Crystal; Space group; System; Functional; Remark; Result; observed
double perovskite IrLuSr₂O₆; -; -; r²SCAN; -; "root-mean-square displacement of strontium atoms along a at 298 K 0.088 Å; root mean square displacement (RMSD) of Sr along the crystallographic b axis at 298 K 0.093 Å; rms vibrational amplitude of strontium in the c direction at 298 K 0.088 Å; root-mean-square displacement of lutetium atoms along a at 298 K 0.060 Å; root mean square displacement (RMSD) of Lu along the crystallographic b axis at 298 K 0.060 Å; rms vibrational amplitude of lutetium in the c direction at 298 K 0.060 Å"; -
C15 Cr₂Nb; Fd3̄m; -; SCAN; -; lattice constant a 6.896 Å; a = 6.974 Å (diffraction)
Ti₄C₂O; C2/m; -; r²SCAN; -; heat of formation -1.4 eV per atom; -
GaTi3VSe8; R3m; -; r2SCAN + spin-orbit coupling; -; "orbital moment of Ti for c-axis magnetisation 0.002 Bohr magnetons; orbital moment of V for c-axis magnetisation -0.013 Bohr magnetons; Ti orbital moment for magnetization along the a axis -0.003 Bohr magnetons; V orbital moment for magnetization along the a axis -0.018 Bohr magnetons"; -
ordered InSb₀.₅P₀.₅; I4̄2d; conduction electrons; r2SCAN + spin-orbit coupling; The undoped crystal's own electrons and holes change the coefficient by 10 μV/K or more up to 10¹⁸ per cm³ at 900 K, and the second set's often at heavier doping and lower temperature too. Those values hang on the gap, and on giving electrons and holes the same relaxation time. r2SCAN usually makes a gap too narrow. HSE06 gives these bands a gap of 0.69 eV; "Seebeck coefficient at room temperature and a carrier concentration of 1e+18 cm⁻³ -115 uV/K; Seebeck coefficient at room temperature and a carrier concentration of 1e+19 cm⁻³ -38 uV/K"; -
C₁₀H₁₆ClCuN₄S₂; C2/c; -; r2SCAN+rVV10; -; "2p-projected electron count per N site in the occupied bands 3.0; mean energy of the filled nitrogen 2p states measured from the valence band edge -6.88 eV; 1s-projected electron count per H site in the occupied bands 0.6; mean energy of the filled hydrogen 1s states measured from the valence band edge -6.73 eV; 3d-projected electron count per Cu site in the occupied bands 9.8; mean energy of the filled copper 3d states measured from the valence band edge -0.90 eV"; -
ZrP2O7; Pnnm; C on O's site, site 2c at 0 0.5 0; r2SCAN with HSE06 band edges; "further charges may be stable; The perfect crystal gains by a distortion that a defect or a carrier set off in another calculation, so it is probably unstable at 0 K, and these numbers are for the undistorted form"; "transition level ε(+2/0) measured from the VBM 2.21 eV; transition level ε(+2/0) measured down from the CBM 3.86 eV; acceptor ionization energy (0/−1) 3.77 eV; transition level ε(0/−1) measured down from the CBM 2.31 eV; transition level ε(−1/−2) measured from the VBM 5.00 eV; transition level ε(−1/−2) measured down from the CBM 1.07 eV"; -
Y3Pd4Zn2; C2/m; -; r²SCAN; -; "interband contribution to ε2 at 0.5 eV 81; interband contribution to ε2 at 0.75 eV 46; interband contribution to ε2 at 1 eV 37; interband contribution to ε2 at 1.25 eV 30; interband contribution to ε2 at 1.5 eV 20; interband contribution to ε2 at 2 eV 12"; -
NiPt2Cu; P4/mmm; -; r²SCAN; -; "Bader partial charge averaged over Ni sites 0.43 e; Bader partial charge averaged over Pt sites -0.42 e; Bader partial charge averaged over Cu sites 0.41 e"; -
Pd₂Y₂Si₃; Cmcm; -; r²SCAN; -; "mean Bader basin volume V_Bader of Y 15.0 Å^3; mean Bader basin volume V_Bader of Pd 19.2 Å^3; mean Bader basin volume V_Bader of Si 19.3 Å^3"; -
AlGeSe₃; P3̄1m; -; r2SCAN+rVV10; -; "Ge quadrupolar coupling magnitude 37.7 MHz; position of the highest-frequency peak in the germanium NQR spectrum 6.28 MHz; Se-site Vzz 27.3 ×10²¹ V/m²; quadrupole asymmetry parameter for selenium 0.25"; -
AlCrMn; P4/nmm; -; GGA-PBEsol; -; "near-Fermi-level density of states (DOS, window half-width ≈ 0.2 eV) 0.828 states/eV per atom; modulus of rigidity (Hill average) 130.0 GPa; modulus of elasticity (Hill average) 323.4 GPa; second-order elastic constant C11 374.6 GPa; second-order elastic constant C12 124.4 GPa; second-order elastic constant C13 148.5 GPa"; -
Bi₄Cu₃Sc₃; I4̄3d; -; r²SCAN; -; "Cu quadrupolar coupling magnitude 4.03 MHz; position of the highest-frequency peak in the copper NQR spectrum 2.01 MHz; Bi-site Vzz -25.8 ×10²¹ V/m²; quadrupole asymmetry parameter for bismuth 0.00; Bi quadrupolar coupling magnitude 263 MHz; position of the highest-frequency peak in the bismuth NQR spectrum 43.8 MHz"; -
Zn₃V₄Sc₂N₃; C2/c; -; r²SCAN; -; atomic volume 12 A^3/atom; -
LN-type TiZnO₃; -; -; r²SCAN; -; "Ti quadrupolar coupling magnitude 10.9 MHz; position of the highest-frequency peak in the titanium NQR spectrum 2.33 MHz; O-site Vzz -2.67 ×10²¹ V/m²; quadrupole asymmetry parameter for oxygen 0.73; O quadrupolar coupling magnitude 1.65 MHz; position of the highest-frequency peak in the oxygen NQR spectrum 0.457 MHz"; -
VNbCa₂O₆; P1̄; -; r2SCAN+U; -; "4d-projected electron count per Nb site in the occupied bands 2.6; mean energy of the filled niobium 4d states measured from the valence band edge -5.58 eV; 3d-projected electron count per V site in the occupied bands 3.1; mean energy of the filled vanadium 3d states measured from the valence band edge -2.47 eV; 2p-projected electron count per O site in the occupied bands 5.1; mean energy of the filled oxygen 2p states measured from the valence band edge -4.07 eV"; -
Ruddlesden-Popper TiSr₂O₄; I4/mmm; point defect N_O, 4c position, (x, y, z) = (0, 0.5, 0), growth chemical potentials minimizing the defect's E_form; r2SCAN with HSE06 band edges; further charges may be stable; defect formation energy at mid-gap 1.75 eV; -
Bi3CuS5; C2/m; holes; r2SCAN + spin-orbit coupling; The undoped crystal's own electrons and holes change the coefficient by 10 μV/K or more up to 10¹⁹ per cm³ at 300 K, up to 10²⁰ at 600 K and up to 10²⁰ at 900 K, and the second set's often at heavier doping and lower temperature too. Those values, of which some even have their sign reversed, hang on the gap, and on giving electrons and holes the same relaxation time. r2SCAN usually makes a gap too narrow. HSE06 gives these bands a gap of 0.38 eV; "Seebeck coefficient at room temperature and a carrier concentration of 1e+18 cm⁻³ -18 uV/K; Seebeck coefficient at room temperature and a carrier concentration of 1e+19 cm⁻³ 209 uV/K; Seebeck coefficient at room temperature and a carrier concentration of 1e+20 cm⁻³ 209 uV/K; Seebeck coefficient at room temperature and a carrier concentration of 1e+21 cm⁻³ 69 uV/K"; -
Ca₃SiO; Imma; point defect Oᵢ, at the chemical potential limit most favorable to the defect; r2SCAN with HSE06 band edges; further charges may be stable; defect formation energy at mid-gap 1.92 eV; -
AgSr₄Ba₂; P2/m; -; r²SCAN; -; "Ba-site Vzz 4.77 ×10²¹ V/m²; quadrupole asymmetry parameter for barium 0.56; Ba quadrupolar coupling magnitude 27.2 MHz; position of the highest-frequency peak in the barium NQR spectrum 14.3 MHz; Ag-site Vzz 3.06 ×10²¹ V/m²; quadrupole asymmetry parameter for silver 0.40"; -
C2/m As₂Te₃(001)/Amm2 SrNb₆O₁₆(010); -; -; r2SCAN+rVV10 with HSE06 band edges; -; "valence band step from SrNb₆O₁₆ to As₂Te₃ 2.74 eV; conduction band step from SrNb₆O₁₆ to As₂Te₃ 0.26 eV"; -
InAu₄Pd₅; P4/mmm; -; r²SCAN; -; theoretical energy gap including spin-orbit interaction 0.00 eV; -
NbRb₃Te₄; I4̄3m; -; MACE-MPA-0 (machine-learned potential); -; atomic volume 45 A^3/atom; -
CdTe2; Pa-3; -; r²SCAN; -; heat of formation -0.3 eV per atom; -